## Ga16Rh7Ti6 (Fm-3m)
r²SCAN results
hull distance: 64 meV atom⁻¹
cohesion energy: 4.45 eV per atom
density of states at the Fermi level: 0.48 per eV per atom
bare Sommerfeld coefficient: 32.8 mJ/(mol K²)
ρ: 8.02 g/cc

## Rh5Sb3Sr (Cmcm)
r²SCAN results
hull distance: 31 meV atom⁻¹
cohesion energy: 4.64 eV per atom
density of states at the Fermi level: 0.47 per eV per atom
bare Sommerfeld coefficient: 10.08 mJ/(mol K²)
ρ: 8.90 g/cc
formation enthalpy with spin-orbit coupling: -0.562 eV per atom

## HfTaMo (Amm2)
r²SCAN results
hull distance: 46 meV atom⁻¹
cohesion energy: 6.74 eV per atom
density of states at the Fermi level: 0.91 per eV per atom
bare Sommerfeld coefficient: 6.42 mJ/(mol K²)
ρ: 13.4 g/cc
formation enthalpy with spin-orbit coupling: -0.090 eV per atom

## Ca3Cu2Mn2Sb4 (P-3m1)
r²SCAN results
hull distance: 1 meV atom⁻¹
cohesion energy: 3.51 eV per atom
density of states at the Fermi level: 0.03 per eV per atom
bare Sommerfeld coefficient: 0.7 mJ/(mol K²)
ρ: 5.17 g/cc
formation enthalpy with spin-orbit coupling: -0.721 eV per atom

## CrO7P2 (C2)
r²SCAN+U results
hull distance: 49 meV atom⁻¹
density of states at the Fermi level: 0.07 per eV per atom
bare Sommerfeld coefficient: 1.6 mJ/(mol K²)
ρ: 3.46 g/cc

## HfRhSi2 (Cmcm)
r²SCAN results
hull distance: 101 meV atom⁻¹
cohesion energy: 6.04 eV per atom
density of states at the Fermi level: 0.47 per eV per atom
bare Sommerfeld coefficient: 4.40 mJ/(mol K²)
ρ: 8.95 g/cc
formation enthalpy with spin-orbit coupling: -0.752 eV per atom

## BiIn4S8Sn (R3m)
r²SCAN+rVV10 results
hull distance: 109 meV atom⁻¹
cohesion energy: 3.52 eV per atom
density of states at the Fermi level: 0.17 per eV per atom
bare Sommerfeld coefficient: 5.5 mJ/(mol K²)
ρ: 4.86 g/cc
formation enthalpy with spin-orbit coupling: -0.546 eV per atom

## GaLaMgPt2 (I-4m2)
r²SCAN results
hull distance: 19 meV atom⁻¹
cohesion energy: 4.99 eV per atom
density of states at the Fermi level: 0.53 per eV per atom
bare Sommerfeld coefficient: 6.25 mJ/(mol K²)
ρ: 10.19 g/cc
formation enthalpy with spin-orbit coupling: -0.997 eV per atom

## LaMg6Sc (P4/mmm)
r²SCAN results
hull distance: 24 meV atom⁻¹
cohesion energy: 2.35 eV per atom
density of states at the Fermi level: 0.51 per eV per atom
bare Sommerfeld coefficient: 9.68 mJ/(mol K²)
ρ: 2.79 g/cc

## Ca5AuGa4 (P4/mmm)
r²SCAN results
hull distance: 54 meV atom⁻¹
cohesion energy: 3.06 eV per atom
density of states at the Fermi level: 0.47 per eV per atom
bare Sommerfeld coefficient: 11.0 mJ/(mol K²)
ρ: 4.66 g/cc
formation enthalpy with spin-orbit coupling: -0.546 eV per atom

## InMgSnY (Pmmm)
r²SCAN results
hull distance: 35 meV atom⁻¹
cohesion energy: 3.39 eV per atom
density of states at the Fermi level: 0.43 per eV per atom
bare Sommerfeld coefficient: 4.04 mJ/(mol K²)
ρ: 5.94 g/cc
formation enthalpy with spin-orbit coupling: -0.522 eV per atom

## CaVO3 (R-3c)
r²SCAN results
hull distance: 8 meV atom⁻¹
cohesion energy: 6.07 eV per atom
density of states at the Fermi level: 0.30 per eV per atom
bare Sommerfeld coefficient: 3.50 mJ/(mol K²)
ρ: 4.32 g/cc
lab value: CaVO3 (Pnma): Sommerfeld coefficient 9.25 mJ/(mol K²) (below 20 K, by heat-pulse calorimetry, on a polycrystal); CaVO3 (perovskite type, Pnma): density 4.291 g/cm³ (X-ray cell volume)

## Al16Hf4Ni3 (P4/mmm)
r²SCAN results
hull distance: 101 meV atom⁻¹
cohesion energy: 4.62 eV per atom
density of states at the Fermi level: 0.39 per eV per atom
bare Sommerfeld coefficient: 20.9 mJ/(mol K²)
ρ: 5.96 g/cc
formation enthalpy with spin-orbit coupling: -0.407 eV per atom

## AlMg (Pmma)
r²SCAN results
hull distance: 36 meV atom⁻¹
cohesion energy: 2.63 eV per atom
density of states at the Fermi level: 0.35 per eV per atom
bare Sommerfeld coefficient: 1.64 mJ/(mol K²)
ρ: 2.26 g/cc

## N4O2Zr9 (P-3c1)
r²SCAN results
hull distance: 29 meV atom⁻¹
cohesion energy: 6.90 eV per atom
density of states at the Fermi level: 0.37 per eV per atom
bare Sommerfeld coefficient: 12.9 mJ/(mol K²)
ρ: 6.97 g/cc

## CuGe4NiSr2 (Amm2)
r²SCAN results
hull distance: 27 meV atom⁻¹
cohesion energy: 3.96 eV per atom
density of states at the Fermi level: 0.39 per eV per atom
bare Sommerfeld coefficient: 7.36 mJ/(mol K²)
ρ: 6.04 g/cc

## Ge2La2Pd (C2/m)
r²SCAN results
hull distance: 5 meV atom⁻¹
cohesion energy: 4.94 eV per atom
density of states at the Fermi level: 0.39 per eV per atom
bare Sommerfeld coefficient: 4.60 mJ/(mol K²)
ρ: 7.09 g/cc

## C2InTa3 (P63/mmc)
r²SCAN results
hull distance: 25 meV atom⁻¹
cohesion energy: 7.48 eV per atom
density of states at the Fermi level: 0.11 per eV per atom
bare Sommerfeld coefficient: 1.50 mJ/(mol K²)
ρ: 13.51 g/cc
formation enthalpy with spin-orbit coupling: -0.567 eV per atom

## PdAu6In (P-6m2)
r²SCAN results
hull distance: 40 meV atom⁻¹
cohesion energy: 3.50 eV per atom
density of states at the Fermi level: 0.31 per eV per atom
bare Sommerfeld coefficient: 5.84 mJ/(mol K²)
ρ: 16.6 g/cc
formation enthalpy with spin-orbit coupling: -0.118 eV per atom

## Al3Ga2Mg2 (C2/m)
r²SCAN results
hull distance: 47 meV atom⁻¹
cohesion energy: 2.89 eV per atom
density of states at the Fermi level: 0.26 per eV per atom
bare Sommerfeld coefficient: 4.27 mJ/(mol K²)
ρ: 3.51 g/cc

## ScPd3Si2 (C2/m)
r²SCAN results
hull distance: 48 meV atom⁻¹
cohesion energy: 5.09 eV per atom
density of states at the Fermi level: 0.51 per eV per atom
bare Sommerfeld coefficient: 7.26 mJ/(mol K²)
ρ: 7.35 g/cc

## La2O2P2RhRu (P-4m2)
r²SCAN results
hull distance: 0.0 meV atom⁻¹
cohesion energy: 6.30 eV per atom
density of states at the Fermi level: 0.15 per eV per atom
bare Sommerfeld coefficient: 2.80 mJ/(mol K²)
ρ: 6.89 g/cc

## CCr2PrSi2 (P4/mmm)
r²SCAN results
hull distance: 34 meV atom⁻¹
density of states at the Fermi level: 0.43 per eV per atom
bare Sommerfeld coefficient: 6.00 mJ/(mol K²)
ρ: 5.89 g/cc
total magnetic moment without the 4f contribution: 0.00 μB per formula unit

## Zr2Cu2Sn (Cmmm)
r²SCAN results
hull distance: 65 meV atom⁻¹
cohesion energy: 4.84 eV per atom
density of states at the Fermi level: 0.74 per eV per atom
bare Sommerfeld coefficient: 8.70 mJ/(mol K²)
ρ: 7.92 g/cc
formation enthalpy with spin-orbit coupling: -0.354 eV per atom

## BNi4Pd2Sc2 (P4/mmm)
r²SCAN results
hull distance: 29 meV atom⁻¹
cohesion energy: 5.15 eV per atom
density of states at the Fermi level: 0.54 per eV per atom
bare Sommerfeld coefficient: 11.43 mJ/(mol K²)
ρ: 7.87 g/cc

## InNb6Ti (Pm-3)
r²SCAN results
hull distance: 21 meV atom⁻¹
cohesion energy: 5.76 eV per atom
density of states at the Fermi level: 1.24 per eV per atom
bare Sommerfeld coefficient: 23.44 mJ/(mol K²)
ρ: 8.16 g/cc

## Co2PdGe2 (P4/mbm)
r²SCAN results
hull distance: 141 meV atom⁻¹
cohesion energy: 4.34 eV per atom
density of states at the Fermi level: 0.48 per eV per atom
bare Sommerfeld coefficient: 5.70 mJ/(mol K²)
ρ: 9.63 g/cc

## AuNbS3 (Cmcm)
r²SCAN results
hull distance: 53 meV atom⁻¹
cohesion energy: 4.48 eV per atom
density of states at the Fermi level: 0.019 per eV per atom
bare Sommerfeld coefficient: 0.20 mJ/(mol K²)
ρ: 6.86 g/cc
formation enthalpy with spin-orbit coupling: -0.723 eV per atom

## AlGeMg2Rh4 (P4/mmm)
r²SCAN results
hull distance: 0.0 meV atom⁻¹
cohesion energy: 4.88 eV per atom
density of states at the Fermi level: 0.19 per eV per atom
bare Sommerfeld coefficient: 3.52 mJ/(mol K²)
ρ: 8.43 g/cc

## Ba2GaIr2Mg (Ibam)
r²SCAN results
hull distance: 66 meV atom⁻¹
cohesion energy: 4.19 eV per atom
density of states at the Fermi level: 0.35 per eV per atom
bare Sommerfeld coefficient: 4.98 mJ/(mol K²)
ρ: 8.25 g/cc
formation enthalpy with spin-orbit coupling: -0.348 eV per atom

## Sc4Mg3Hf (P4/mmm)
r²SCAN results
hull distance: 17 meV atom⁻¹
cohesion energy: 3.47 eV per atom
density of states at the Fermi level: 0.81 per eV per atom
bare Sommerfeld coefficient: 15.28 mJ/(mol K²)
ρ: 3.82 g/cc
formation enthalpy with spin-orbit coupling: -0.017 eV per atom

## CrVW6 (Cmmm)
r²SCAN results
hull distance: 76 meV atom⁻¹
cohesion energy: 6.97 eV per atom
density of states at the Fermi level: 0.43 per eV per atom
bare Sommerfeld coefficient: 8.16 mJ/(mol K²)
ρ: 16.62 g/cc
formation enthalpy with spin-orbit coupling: 0.026 eV per atom